SnSbTe₃ [P2₁/m, No. 11] | r2SCAN meta-GGA | bulk modulus 24 GPa
SrVCoP₂ [I-4m2, No. 119] | r2SCAN meta-GGA | bulk modulus 81 GPa
potassium ferrite [Pbca, No. 61] | r2SCAN meta-GGA | bulk modulus 58 GPa
TbCoSi [P4/nmm, No. 129] | r2SCAN meta-GGA | bulk modulus 94 GPa
Ag₃Au₄In₂ [C2/m, No. 12] | r2SCAN meta-GGA | bulk modulus 113 GPa
rhombohedral BTO [R3m, No. 160] | r2SCAN meta-GGA | bulk modulus 115 GPa; vs lab value: bulk modulus = 124 GPa (rhombohedral perovskite, 175 K, high-pressure neutron powder diffraction)
Ba₄Ni₃C₅ [C2/m, No. 12] | r2SCAN meta-GGA | bulk modulus 59 GPa
CrSbS [P2₁3, No. 198] | r2SCAN meta-GGA | bulk modulus 82 GPa
Ca₃YO₄ [I4/mmm, No. 139] | r2SCAN meta-GGA | bulk modulus 128 GPa
LaScHfIr₂ [I-4m2, No. 119] | r2SCAN meta-GGA | bulk modulus 123 GPa
VPd₂Ag [P4/mmm, No. 123] | PET-OMat-S (machine-learned potential) | bulk modulus 133 GPa
V3AuN [Pm-3m] | r2SCAN meta-GGA | bulk modulus 191 GPa